Experimental results

- TaCu3Te4 (P-43m, 8 atoms per cell, X-ray diffraction): unit-cell volume (lab-measured) 208.5 Å³
- SmCo2Ge2 (CeAl2Ga2 type, I4/mmm, Z = 2): unit-cell volume (lab-measured) 163.4 Å³
- Li2O (Fm-3m, Z = 4, diffraction): unit-cell volume (lab-measured) 98.13 Å³
- Li2SeO4 (R-3, hexagonal axes, Z = 18, diffraction): unit-cell volume (lab-measured) 1564 Å³
- ErAu2 (MoSi2 type, I4/mmm, Z = 2): unit-cell volume (lab-measured) 119.6 Å³
- Sr (fcc, Fm-3m, 4 atoms per cell, 298 K): unit-cell volume (lab-measured) 221.4 Å³
- CuGaSe2 (chalcopyrite, I-42d, 16 atoms per cell, powder XRD): unit-cell volume (lab-measured) 347.3 Å³
- Ba2CoMoO6 (Fm-3m, Z = 4): unit-cell volume (lab-measured) 528.7 Å³
- EuB6 (CaB6 type, Pm-3m, Z = 1, single crystal, X-ray diffraction): unit-cell volume (lab-measured) 73.26 Å³
- SrTa2Bi2O9 (Cmc21, Z = 4, diffraction): unit-cell volume (lab-measured) 763.5 Å³
- SrB6 (Pm-3m, Z = 1): unit-cell volume (lab-measured) 73.84 Å³
- AsSe (P21/c, 32 atoms per cell, diffraction): unit-cell volume (lab-measured) 852.1 Å³
- CuSnF6 (LiSbF6 type, R-3, hexagonal axes, 24 atoms per cell): unit-cell volume (lab-measured) 315 Å³
- SrMoO4 (tetragonal, I41/a, 24 atoms per cell): unit-cell volume (lab-measured) 349.7 Å³
- K2In2P2HO10 (P212121, 68 atoms per cell, diffraction): unit-cell volume (lab-measured) 974.2 Å³
- BaSiF6 (TlSbF6 type, R-3m, hexagonal axes, 24 atoms per cell): unit-cell volume (lab-measured) 313 Å³
- NdFe4As12 (Im-3, 34 atoms per cell, X-ray diffraction): unit-cell volume (lab-measured) 573.6 Å³
- C8H18O12U (P-1, 39 atoms per cell, 293 K, diffraction): unit-cell volume (lab-measured) 394.6 Å³
- Mn7Sb10Br8O18 (P-1, Z = 1, 293 K, diffraction): unit-cell volume (lab-measured) 838.5 Å³
- NdCoO3 (orthorhombic perovskite, Pnma, Z = 4, 300 K, Pbnm setting, powder X-ray diffraction): unit-cell volume (lab-measured) 215.3 Å³
- CaFeSO (P63mc, Z = 2, 293 K, X-ray diffraction): unit-cell volume (lab-measured) 138.4 Å³
- Rb6C60 (bcc, Im-3, Z = 2, powder, X-ray Rietveld refinement): unit-cell volume (lab-measured) 1537 Å³
- CuAl2O4 (Fd-3m, Z = 8, powder X-ray diffraction): unit-cell volume (lab-measured) 527.9 Å³
- ZnAl2O4 (spinel, Fd-3m, Z = 8): unit-cell volume (lab-measured) 524 Å³
- PrYbSe3 (Cmcm, Z = 4): unit-cell volume (lab-measured) 517.2 Å³
- Cd2AgAu (Fm-3m, 16 atoms per cell, diffraction): unit-cell volume (lab-measured) 293.6 Å³
- Ba2TiGe2O8 (fresnoite type, P4bm, Z = 2, X-ray powder diffraction): unit-cell volume (lab-measured) 404.6 Å³
- Cu6GeWS8 (catamarcaite, P63mc, 32 atoms per cell): unit-cell volume (lab-measured) 607.4 Å³
- Mn2Co3Ge (λ1, MgZn2 type, P63/mmc, 12 atoms per cell): unit-cell volume (lab-measured) 154.6 Å³
- Sr3ErRhO6 (R-3c, hexagonal axes, 66 atoms per cell, powder X-ray diffraction): unit-cell volume (lab-measured) 930.7 Å³
- BaMnBiF (P4/nmm, Z = 2, powder X-ray diffraction): unit-cell volume (lab-measured) 203.8 Å³
- CeMg2Cu9 (hexagonal, ordered CeNi3-derived, P63/mmc, 24 atoms per cell, 300 K, powder x-ray diffraction): unit-cell volume (lab-measured) 359.8 Å³